Simulation summary

LaPd₂Ti₄ in Pmmn; r2SCAN; net spin moment 0.00 Bohr magnetons per atom
AgNa₃S₆U₂ in C2/m; r2SCAN; net spin moment 0.33 Bohr magnetons per atom
InNi₆Pd₈ in Fmmm; r2SCAN (remark: the magnetic order is undecided); net spin moment 0.39 Bohr magnetons per atom
CrHf₂Ni₉ in P4/mmm; r2SCAN; net spin moment 0.21 Bohr magnetons per atom
Cl₆Cs₂LiRu in P-3m1; r2SCAN+rVV10; net spin moment 0.00 Bohr magnetons per atom
Cu₂MnO₂₄P₆V₃ in P1; r2SCAN+U; net spin moment 0.17 Bohr magnetons per atom
LiS₅Sr₂U in Cmc2₁; r2SCAN; net spin moment 0.00 Bohr magnetons per atom
HfVPtS6 in P3m1, on the lattice of HfNbPtS6; OFR2; net spin moment 0.11 Bohr magnetons per atom
B₃Ca₄GdO₁₀ in Cm; PBE0 (remark: in its own antiferromagnetic order); net spin moment 0.00 Bohr magnetons per atom
Au₃Hg in Pmma; r2SCAN; net spin moment 0.00 Bohr magnetons per atom
CrKO₈S₂ in P-3; r2SCAN+U; net spin moment 0.25 Bohr magnetons per atom; vs lab value: saturation moment per atom = 0.25 μB (powder, 1.8 K, magnetisation against field)
Cu₂Ga₇Ti in I4/mmm; r2SCAN; net spin moment 0.00 Bohr magnetons per atom